Heat capacity at 300 K: theory against experiment

AgP2 (P21/c): calculated: a learned potential, quasi-harmonic to first order, at constant pressure, on a structure that the potential relaxed and DFT didn't 66 J/(K mol AgP2) | expt.: 72.6 J/(mol K) (heat capacity, 298.15 K)
B1 YN: calculated: r2SCAN, quasi-harmonic to first order, at constant pressure, with the electrons' part, if any 42.2 J/(K mol YN); r²SCAN 42.2 J/(K mol YN); PBEsol 42.08 J/(K mol YN) | expt.: 39.3 J/(mol K) (heat capacity, 298 K)
rutile SnO2 (P42/mnm): calculated: PBEsol 56.61 J/(K mol SnO2); PET-OMAD-S (machine-learned potential) 56.88 J/(K mol SnO2); r²SCAN 55.35 J/(K mol SnO2) | expt.: 52.6 J/(mol K) (heat capacity, cassiterite, 298.15 K); 52.59 J/(mol K) (heat capacity, cassiterite, 298 K)
CaB2O4 (Pbcn): calculated: r2SCAN, quasi-harmonic to first order, at constant pressure, with the electrons' part, if any 104.3 J/(K mol CaB2O4) | expt.: 104 J/(mol K) (heat capacity, 298 K); 103.98 J/(mol K) (heat capacity, single crystal, 298 K); 103.9 J/(mol K) (heat capacity, 298 K); 104.4 J/(mol K) (heat capacity, 300 K)
eta-Mn3N2: calculated: r²SCAN 104 J/(K mol Mn3N2) | expt.: 29.1 cal/(mol K) (heat capacity, 293 K); 28.87 cal/(mol K) (heat capacity, η, 298 K, calorimetry)
tetragonal PbTiO3 (P4mm): calculated: PBEsol 101.8 J/(K mol PbTiO3); r²SCAN 100.6 J/(K mol PbTiO3); PET-OMAD-S (machine-learned potential) 102.8 J/(K mol PbTiO3) | expt.: 104.4 J/(mol K) (heat capacity, 298 K)
body-centered cubic Nb: calculated: LDA 25 J/(K mol Nb); PBE 25.21 J/(K mol Nb); r²SCAN 25.17 J/(K mol Nb) | expt.: 25 J/(mol K) (heat capacity, bcc, 273 K)
rock-salt RbI: calculated: PBE 53.04 J/(K mol RbI); PBEsol 52.56 J/(K mol RbI); r²SCAN 52.28 J/(K mol RbI) | expt.: 52.5 J/(mol K) (heat capacity, 300 K); 12.5 cal/(mol K) (heat capacity, 298 K); 53.18 J/(mol K) (heat capacity, 298 K)
hexagonal PtSn: calculated: PET-OMAD-S (machine-learned potential) 49.26 J/(K mol PtSn); PBEsol 49.76 J/(K mol PtSn) | expt.: 50.2 J/(mol K) (heat capacity, 298.15 K)
α-CsCl (Pm-3m): calculated: LDA 52.36 J/(K mol CsCl); PBEsol 54.16 J/(K mol CsCl); PBEsol, quasi-harmonic to first order, at constant pressure, with the electrons' part, if any 54.6 J/(K mol CsCl) | expt.: 12.58 cal/(mol K) (heat capacity, 273 to 293 K); 52.5 J/(mol K) (heat capacity, bcc, 298 K); 52.44 J/(mol K) (heat capacity, 298 K); 52.6 J/(mol K) (heat capacity, 298 K)
hcp Mg (P63/mmc): calculated: PBEsol 24.49 J/(K mol Mg); LDA 24.47 J/(K mol Mg); PBE 24.64 J/(K mol Mg) | expt.: 24.8 J/(mol K) (heat capacity, 298.15 K); 25.3 J/(mol K) (heat capacity, 273 to 373 K); 24.62 J/(mol K) (heat capacity, hcp, 293 K)
antiperovskite Mn4N: calculated: r²SCAN 109.5 J/(K mol Mn4N) | expt.: 31.254 cal/(mol K) (heat capacity, 298 K); 30.26 cal/(mol K) (heat capacity, 293 K)
baddeleyite-type HfO2: calculated: r²SCAN 56.34 J/(K mol HfO2); PBEsol 56.7 J/(K mol HfO2); PET-OMAD-S (machine-learned potential) 57.21 J/(K mol HfO2) | expt.: 60.3 J/(mol K) (heat capacity, 298.15 K, evaluated compilation)
hexagonal CrSi2: calculated: PET-OMAD-S (machine-learned potential) 61.92 J/(K mol CrSi2); r²SCAN 60.81 J/(K mol CrSi2); PBEsol 61.38 J/(K mol CrSi2) | expt.: 63.58 J/(mol K) (heat capacity, 298.15 K); 58.8 J/(mol K) (heat capacity, 298 K); 63.73 J/(mol K) (heat capacity, 300 K)
Na2Te (Fm-3m): calculated: PBEsol 74.88 J/(K mol Na2Te); LDA 74.34 J/(K mol Na2Te); PET-OMAD-S (machine-learned potential) 76.38 J/(K mol Na2Te) | expt.: 77.3 J/(mol K) (heat capacity, C1 type, 298.15 K)
face-centered cubic Au: calculated: PBE 26.2 J/(K mol Au); r²SCAN 26.18 J/(K mol Au); LDA 25.61 J/(K mol Au) | expt.: 25.4 J/(mol K) (heat capacity, bulk)